compound	symmetry	case	measured	theory	remark	result
orthorhombic Sn4RuNiCa2	Amm2	-	-	DFT-r2SCAN	metallic, and in good metals electrons carry most of the heat	Pugh's ductility index (B/G) 1.76; longitudinal speed of sound 4.32 km/s; shear-wave speed cs 2.46 km/s; mean sound velocity vm 2.73 km/s; Debye temperature (ΘD) 291 K; κ_min 0.66 W/m-K
cubic Laves phase Co2Ti	-	-	-	DFT-r2SCAN	-	net magnetic moment μ 0.69 μ_B/atom
monoclinic Ga2InBa2As4	C2/m	-	-	r²SCAN+rVV10	-	C44 24.9 GPa; C55 26.2 GPa; C66 26.1 GPa; C15 -0.4 GPa; C25 4.9 GPa; C35 3.2 GPa
tetragonal In3Pt4MgBa2	P-4m2	-	-	DFT-r2SCAN	-	resistivity × MFP, worst axis 27.7 ×10⁻¹⁶ Ω m²
BaIr4In2Ge4	I-42m	-	-	r²SCAN + spin-orbit coupling	-	energy separation of the spin-split valence bands 51 meV; k-linear spin-splitting coefficient of the valence band 0.75 eV Å; energy separation of the spin-split conduction bands 90 meV
trigonal SnHgSe	P3m1	(10-10) face, outermost layer half a layer of Sn, subsurface Se and, on the other side, outermost layer half a layer of Sn, subsurface Hg	-	r²SCAN+rVV10	-	surface energy γ̄ (mean of top and bottom surfaces) 0.42 J/m^2; mean surface stress (fxx + fyy)/2 (tension positive) 0.2 N/m
tetragonal Pt2PdTi	P4/mmm	-	-	DFT-r2SCAN	-	minimum palladium–platinum bond distance d_min 2.76 Å; minimum titanium–platinum bond distance d_min 2.76 Å
Al4GeS7	Pmn21	-	-	DFT-r2SCAN	-	average LO phonon energy 35 meV
MgAgSb	I-4c2	-	-	DFT-r2SCAN	-	optical permittivity ε_opt 20.8; lattice contribution to the static dielectric constant 10.9; refractive index (RI) 4.56; refractive index anisotropy (Δn) 0.023; sub-bandgap reflectance 0.410; electronic polarizability 13.9 Å³ per formula unit
HgTe	F-43m	-	shear modulus 14.7 GPa, Young's modulus 39.4 GPa (290 K, Hill average from single-crystal stiffnesses), Poisson's ratio 0.344 (isotropic average of measured elastic constants), density 8.08 g/cm³ (single crystal, 298 K), bulk modulus 45.5 GPa	r²SCAN+rVV10	-	G 13.2 GPa; modulus of elasticity 36.1 GPa; Poisson coefficient 0.36; theoretical density 7.84 g/cm^3; bulk modulus of elasticity 43.2 GPa; universal elastic anisotropy (AU) 1.3
Au(111)/Bi2O2Se(103)	-	-	-	r²SCAN+rVV10	-	shortest distance across the interface 2.39 Å
tetragonal Na2LiN3H6	P42/m	-	-	DFT-r2SCAN	-	energy separation between the two highest valence bands 0.00 eV
rhombohedral Co7YLa12	R-3	-	-	DFT-r2SCAN	-	minimum lanthanum–cobalt bond distance d_min 2.52 Å; minimum yttrium–cobalt bond distance d_min 2.99 Å
tetragonal SnRhSr	P4/nmm	-	-	DFT-r2SCAN	-	N(EF) with SOC 0.72 per eV per atom
monoclinic Y3SbO3	C2/m	electrons as charge carriers	-	r²SCAN + spin-orbit coupling	The undoped crystal's own electrons and holes change the coefficient by 10 μV/K or more up to 10¹⁹ per cm³ at 600 K and up to 10²⁰ at 900 K, and the second set's often at heavier doping and lower temperature too. Those values, of which some even have their sign reversed, hang on the gap, and on giving electrons and holes the same relaxation time. r2SCAN usually makes a gap too narrow. HSE06 gives these bands a gap of 0.95 eV	maximum power factor divided by relaxation time at room temperature 13 ×10¹⁰ W/(m K² s); maximum power factor divided by relaxation time at 600 K 19 ×10¹⁰ W/(m K² s); maximum power factor divided by relaxation time at 900 K 24 ×10¹⁰ W/(m K² s)
orthorhombic Co4Y3Ge4	Immm	-	-	DFT-r2SCAN	-	average net Bader charge per Y atom 1.65 e; average net Bader charge per Co atom -0.24 e; average net Bader charge per Ge atom -1.00 e